Computed values

r²SCAN predicts that a chemically disordered alloy of FePt₀.₇₅Pd₀.₂₅ (space group P4/mmm) has a mean nearest neighbour distances (Fe–Pt) of 2.68 Å, a mean nearest neighbour distances (Fe–Pd) of 2.69 Å, a mean nearest neighbour distances (Pt–Pt) of 2.74 Å, a mean nearest neighbour distances (Pt–Pd) of 2.74 Å and a mean nearest neighbour distances (Pd–Pd) of 2.72 Å.
r²SCAN gives Sc₂AgAl intermetallic (space group Fm3̄m) a states at the Fermi level per eV per atom of its element (Sc 3d) of 0.89, a states at the Fermi level per eV per atom of its element (Ag 4d) of 0.090 and a states at the Fermi level per eV per atom of its element (Al 3p) of 0.19.
r²SCAN predicts that NbNi₁₅Cu₄ intermetallic (space group P4/mmm) has a formation energy of 0.0 eV/atom.
r²SCAN+rVV10 gives Ga₄Se₃S (space group P6₃mc) a density-of-states mass of the electrons of 1.24 mₑ, a density-of-states mass of the holes of 0.89 mₑ, an electrons' least distance to the next band, among the states near their edge of 0.00 eV, an electron mass in the lightest direction of 0.39 mₑ, an electron mass in the heaviest direction of 0.51 mₑ and a distance from the electrons' edge to the other spin's of 0.00 eV.
r²SCAN gives Br substituting for Te (site 4 of 5) in MgCdZn3Te5 (space group Imm2) (10% Br) a calculated widest gap near the Fermi level of 1.554 eV and a calculated gap between filled and empty levels of 0.000 eV.
r²SCAN gives Mg2(PO4)(OH) (space group Pnma) a bulk modulus of 113 GPa.
r²SCAN shifted to the HSE06 gap predicts that sodium calcium osmium oxide (Na₃Ca₂OsO₆) (space group C2/m) has an onset of direct absorption at 1 per μm of 3.09 eV, a calculated onset above band gap of 0.15 eV, an onset of direct absorption at 10 per μm of 3.18 eV, a direct absorption at 589 nm of 0.00 per μm and an efficiency of an ideal solar cell 0.5 μm thick by direct absorption of 2.3 %.
r²SCAN gives YCuZnAs2 (space group P3m1) a rms displacement at 298 K (As, c) of 0.086 Å and a rms displacement at 298 K (As, perpendicular to c) of 0.084 Å.
r²SCAN predicts that BaAl3Si (space group I4mm) (remark: metallic, and in good metals electrons carry most of the heat) has an electronic thermal conductivity by Wiedemann Franz at 300 K of 28 W/(m K), a bulk over shear modulus of 1.49, a longitudinal sound speed of 5.52 km/s, a transverse sound speed of 3.28 km/s, a mean sound speed of 3.63 km/s, a Debye temperature of 383 K and a minimum lattice thermal conductivity of 0.84 W/(m K).
r²SCAN gives Zr2Cu2GeSiAs2 (space group P-4m2) a states at the Fermi level of 0.15 per eV per atom.
r²SCAN predicts that erbium iron germanide (ErFe₄Ge₂) (space group P4₂/mnm) has a mean Bader charge (Er) of 1.57 e, a mean Bader charge (Fe) of 0.06 e and a mean Bader charge (Ge) of -0.91 e.
HSE06 + SOC predicts that holes in MgSc2O4 (space group Fd-3m) has a highest power factor over relaxation time (300 K) of 25 ×10¹⁰ W/(m K² s), a highest power factor over relaxation time (600 K) of 48 ×10¹⁰ W/(m K² s) and a highest power factor over relaxation time (900 K) of 58 ×10¹⁰ W/(m K² s).
HSE12 gives a 2D sheet of WMoS₃Se a calculated widest gap near the Fermi level of 2.534 eV and a calculated gap between filled and empty levels of 2.534 eV.
PBEsol predicts that silver phosphide (Ag₃P₁₁) (space group Cm) (biaxially strained by +1% in the (100) plane) has a volume of 20 Å³/atom. Measurements on unstrained Ag3P11 (Cm) find a volume of 20.31 Å³/atom (diffraction).
r²SCAN+rVV10 predicts that Ge₃Ir₂S₃ (space group R3̄) has a density of 8.04 g/cm³, an energy above competing phases of 96 meV/atom and a cohesive energy of 5.07 eV/atom. When IrGe1.5S1.5 (alloy, skutterudite-type, ordered anions, R-3) is measured, the density is 8.12 g/cm³ (298 K, X-ray density).
HSE06+D3 predicts that erbium cadmium sulfide (Er₂CdS₄) (space group Fd3̄m) has a formation energy of -1.9 eV/atom.
PBEsol predicts that thallium copper zirconium selenide (Tl₂Cu₂ZrSe₄) (space group C2/m) (biaxially strained by +1% in the (001) plane) has a volume of 23 Å³/atom.
r²SCAN predicts that a self-localized hole in Rb₂Cd(SeO₃)₂ (space group R3̄m) has a trapping energy of 0.88 eV, a level above valence band of 2.05 eV, a distortion energy of 1.17 eV and a hopping barrier of 0.37 eV.
PBEsol predicts that Al₂B₃P₅ (space group Imm2) has a lowest optical phonon at the zone centre (negative if imaginary) of 99.77 cm⁻¹.
HSE06 predicts that Al₄GeO₈ (space group P2₁/c) has a formation energy of -2.8 eV/atom.
r²SCAN gives TbCo3Ga2 (space group P6/mmm) a bulk modulus of 133 GPa.
the study of a defect (r²SCAN, against HSE06's band edges) predicts that the point defect Liᵢ in AlSiCN (space group P3m1) has a defect's formation energy in mid-gap, under the growth that favours it of 1.82 eV and an interstitial's formation energy in mid-gap, from its element of 1.65 eV.
r²SCAN+rVV10 predicts that Sb3AsTe3 (space group R-3m) has a plasma frequency of 0.69 eV, a rms Fermi velocity of 3.55 ×10⁵ m/s, a resistivity times mean free path of 393 ×10⁻¹⁶ Ω m², a lowest plasma frequency of 0.43 eV, a highest plasma frequency of 0.79 eV and a resistivity times mean free path along best axis of 307 ×10⁻¹⁶ Ω m².
r²SCAN+D3 gives amorphous Ge40Si7Se53 (remark: a learned potential made the glass) a formation energy of -0.174 eV/atom.
r²SCAN predicts that YMgNi (space group C2/m) has a field gradient Vzz (Y) of 3.43 ×10²¹ V/m², a field gradient's asymmetry (Y) of 0.53, a field gradient Vzz (Mg) of -0.83 ×10²¹ V/m², a field gradient's asymmetry (Mg) of 0.77, a quadrupole coupling size (Mg) of 4.02 MHz and a highest NQR line (Mg) of 1.10 MHz.
r²SCAN+rVV10 predicts that calcium aluminum telluride (CaAl₂Te₄) (space group P4/nbm) (temperature: 600 K) has a median speed (heat carriers along the worst direction) of 1.4 km/s and a median lifetime (heat carriers along the worst direction) of 5.0 ps.
PBEsol predicts that Pd₂NiSn intermetallic (space group P4/mmm) (remark: doubtful: the average over energy may be far from the value at the Fermi level itself, and can even change the other way) has a density of states within about 0.2 eV of the Fermi level of 0.468 states/eV per atom.
HSE06 + SOC gives the GaN/In₀.₂₅Al₀.₁₂₅Ga₀.₆₂₅N heterojunction, pseudomorphic on GaN(0001) an electron barrier from the first layer into the second of -0.527 eV, a calculated first layer's gap of 3.223 eV and a calculated second layer's gap of 2.449 eV.
r²SCAN gives Ti₂MnNi₂Al₅ intermetallic (space group P4/mbm) an electrons per atom (filled shells, Ti 3d) of 2.9, a band centre from the Fermi level (filled shells, Ti 3d) of -1.93 eV, an electrons per atom (filled shells, Mn 3d) of 5.7, a band centre from the Fermi level (filled shells, Mn 3d) of -2.82 eV, an electrons per atom (filled shells, Ni 3d) of 8.9 and a band centre from the Fermi level (filled shells, Ni 3d) of -2.76 eV.
r²SCAN gives the (30-2) surface of SrZrSi2O7 (space group P21/c) (ending in SrZrSiO4 over O, from the bulk band edges) a surface electron affinity of 1.2 eV.
r²SCAN gives ScMg₃Zn₈ intermetallic (space group P3m1) a states at the Fermi level per eV per atom of its element (Sc 3d) of 1.17 and a states at the Fermi level per eV per atom of its element (Zn 3d) of 0.008.
r²SCAN predicts that ScRu4B4 (space group I41/acd) has a density of 8.13 g/cm³, an energy above competing phases of 61 meV/atom, a cohesive energy of 6.50 eV/atom and a states at Fermi level of 0.80 per eV per atom.